Simulation summary

| formula | symmetry | case | theory | result | observed |
|---|---|---|---|---|---|
| KFeNbTe₃ | #11 | - | r²SCAN+rVV10 | energy above the convex hull 15 meV atom⁻¹; atomisation energy per atom 3.97 eV/atom; total density of states (TDOS) at E_F 0.07 per eV per atom; band-structure Sommerfeld coefficient γ_band 1.02 mJ/(mol K²); density 5.72 g/cc; DFT+SOC formation energy -0.613 eV/atom | - |
| Sc₈MnAl₂ | #71 | - | DFT (r2SCAN) | energy above the convex hull 79 meV atom⁻¹; atomisation energy per atom 4.03 eV/atom; total density of states (TDOS) at E_F 0.77 per eV per atom; band-structure Sommerfeld coefficient γ_band 19.9 mJ/(mol K²); density 3.25 g/cc | - |
| Y₅Co₂Au₂ | #2 | - | DFT (r2SCAN) | energy above the convex hull 94 meV atom⁻¹; atomisation energy per atom 4.52 eV/atom; total density of states (TDOS) at E_F 0.80 per eV per atom; band-structure Sommerfeld coefficient γ_band 17.01 mJ/(mol K²); density 7.62 g/cc; DFT+SOC formation energy -0.441 eV/atom | - |
| BaCo₂(PO₄)₂ | #14 | - | r²SCAN+U | lattice vibrational entropy at 50 K 30 J/(mol K); lattice vibrational entropy at 100 K 87 J/(mol K); lattice vibrational entropy at 200 K 187 J/(mol K); lattice vibrational entropy at 298 K 268 J/(mol K); lattice vibrational entropy at 600 K 448 J/(mol K); lattice vibrational entropy at 1000 K 601 J/(mol K) | - |
| SrTiRhP₂ | #119 | - | DFT (r2SCAN) | energy above the convex hull 69 meV atom⁻¹; atomisation energy per atom 4.93 eV/atom; total density of states (TDOS) at E_F 0.40 per eV per atom; band-structure Sommerfeld coefficient γ_band 4.75 mJ/(mol K²); density 5.14 g/cc | - |
| LaPd2Au4 | I4/mmm | - | DFT (r2SCAN) | energy above the convex hull 33 meV atom⁻¹; atomisation energy per atom 4.25 eV/atom; total density of states (TDOS) at E_F 0.36 per eV per atom; band-structure Sommerfeld coefficient γ_band 5.88 mJ/(mol K²); density 14.1 g/cc; DFT+SOC formation energy -0.566 eV/atom | - |
| BaNi₂Zn | #166 | - | DFT (r2SCAN) | energy above the convex hull 0.0 meV atom⁻¹; atomisation energy per atom 3.35 eV/atom; total density of states (TDOS) at E_F 0.64 per eV per atom; band-structure Sommerfeld coefficient γ_band 6.00 mJ/(mol K²); density 6.44 g/cc | - |
| MgZnS₂ | #33 | - | first-order quasi-harmonic phonons in HSE06 (with r²SCAN's k-mesh correction) | coefficient of linear thermal expansion α_L at 300 K, averaged over directions (HSE06 hybrid functional) 6.5 ppm/K; average linear CTE (300–1000 K, HSE06) 7.5 ppm/K; HSE06-calculated mean Grüneisen constant at 300 K 0.74; HSE06-calculated thermal pressure slope α_V·K_T at 300 K 1.28 MPa/K; K_R (300 K, HSE06) 64.7 GPa; HSE06 isobaric heat capacity at 300 K 89.6 J/(mol K) | - |
| Zr₂Co₂In | #127 | - | r²SCAN+DMFT at 600 K with a fixed double counting | minimum of the magnetic-ion character at the VBM and at the CBM (DMFT, 0 if gapless or if the gap is set by a wide band) 0.00 %; electronic heat capacity coefficient by DMFT 16.0 mJ/(mol K²) | - |
| Sr2RhCu3Ge4 | P-4m2 | - | DFT (r2SCAN) | energy above the convex hull 73 meV atom⁻¹; atomisation energy per atom 4.07 eV/atom; total density of states (TDOS) at E_F 0.47 per eV per atom; band-structure Sommerfeld coefficient γ_band 11.1 mJ/(mol K²); density 6.80 g/cc | - |
| YNiGe₂ | #63 | - | DFT (r2SCAN) | Cv (T = 50 K) 28.4 J/(mol K); Cv (T = 100 K) 64.0 J/(mol K); Cv (T = 200 K) 87.6 J/(mol K); Cv (T = 298 K) 94.0 J/(mol K); Cv (T = 600 K) 98.4 J/(mol K); Cv (T = 1000 K) 99.2 J/(mol K) | - |
| Sc₂HfPd₅ | #55 | - | DFT (r2SCAN) | energy above the convex hull 52 meV atom⁻¹; atomisation energy per atom 5.21 eV/atom; total density of states (TDOS) at E_F 0.54 per eV per atom; band-structure Sommerfeld coefficient γ_band 10.08 mJ/(mol K²); density 9.78 g/cc; DFT+SOC formation energy -0.841 eV/atom | - |
| Co₂RuSi₂ | #139 | ε_biax = +1% in the (001) plane | PBEsol+DMFT | γ 22.815 mJ/(mol K²) | - |
| Ti2ZnAl2Ga | P2/m | - | PBEsol+DMFT | γ 7.668 mJ/(mol K²) | - |
| Hf3GeN2 | P63/mmc | - | DFT (r2SCAN) | lattice vibrational entropy at 50 K 15.6 J/(mol K); lattice vibrational entropy at 100 K 54.0 J/(mol K); lattice vibrational entropy at 200 K 117.6 J/(mol K); lattice vibrational entropy at 298 K 165.0 J/(mol K); lattice vibrational entropy at 600 K 260.4 J/(mol K); lattice vibrational entropy at 1000 K 334.2 J/(mol K) | - |
| Sc3Hf3FeBi2 | P-62m | - | DFT (r2SCAN) | energy above the convex hull 66 meV atom⁻¹; atomisation energy per atom 4.88 eV/atom; total density of states (TDOS) at E_F 0.37 per eV per atom; band-structure Sommerfeld coefficient γ_band 7.92 mJ/(mol K²); density 9.29 g/cc; DFT+SOC formation energy -0.370 eV/atom | - |
| Cs₂CmCl₈ | #12 | - | r²SCAN+rVV10 | energy above the convex hull 122 meV atom⁻¹; atomisation energy per atom 3.26 eV/atom; total density of states (TDOS) at E_F 0.46 per eV per atom; band-structure Sommerfeld coefficient γ_band 1.30 ×10⁻⁴ k_B/K per atom; density 3.58 g/cc; total magnetic moment 6 μB per formula unit | - |
| AgIn₃ | #166 | - | DFT (r2SCAN) | energy above the convex hull 59 meV atom⁻¹; atomisation energy per atom 2.51 eV/atom; total density of states (TDOS) at E_F 0.34 per eV per atom; band-structure Sommerfeld coefficient γ_band 3.24 mJ/(mol K²); density 7.95 g/cc | - |
| TiNbGe | #189 | - | DFT (r2SCAN) | energy above the convex hull 0.0 meV atom⁻¹; atomisation energy per atom 5.62 eV/atom; total density of states (TDOS) at E_F 0.55 per eV per atom; band-structure Sommerfeld coefficient γ_band 3.90 mJ/(mol K²); density 7.18 g/cc | - |
| LaFeSi | #129 | - | DFT (r2SCAN) | heat capacity C_p at 300 K 71.7 J/(mol K); mass-specific heat capacity at 300 K 0.322 J/(g K); electronic contribution to the heat capacity 1.5 J/(mol K) | - |
| EuSe₂O₅ | #2 | - | DFT (r2SCAN) | energy above the convex hull 27 meV atom⁻¹; atomisation energy per atom 4.27 eV/atom; total density of states (TDOS) at E_F 0.69 per eV per atom; band-structure Sommerfeld coefficient γ_band 13.12 mJ/(mol K²); density 5.28 g/cc | - |
| perovskite barium zirconium sulfide (BaZrS3) | - | element: Ba | r²SCAN, harmonic, at constant volume | harmonic vibrational heat capacity at 298 K calculated with r2SCAN 115.5 J/(mol K) | heat capacity 125.6 J/(mol K) (powder, 298.15 K, low-temperature calorimetry) |
| CaBeSe₂ | #8 | - | DFT (PBEsol) | lowest zone-center optical phonon frequency (negative if imaginary) 57.03 1/cm; orientationally averaged electronic relative permittivity ε_r,∞ 5.915; linear CTE α_avg (300 K) 10.68 ppm/K; average Grüneisen parameter at 300 K 0.851; isobaric heat capacity at 300 K 89.92 J/(mol K); entropy (298.15 K) 127.92 J/(mol K) | - |
| MgTiPdAu | #216 | - | DFT (r2SCAN) | energy above the convex hull 54 meV atom⁻¹; atomisation energy per atom 4.03 eV/atom; total density of states (TDOS) at E_F 0.76 per eV per atom; band-structure Sommerfeld coefficient γ_band 7.16 mJ/(mol K²); density 9.52 g/cc; DFT+SOC formation energy -0.569 eV/atom | - |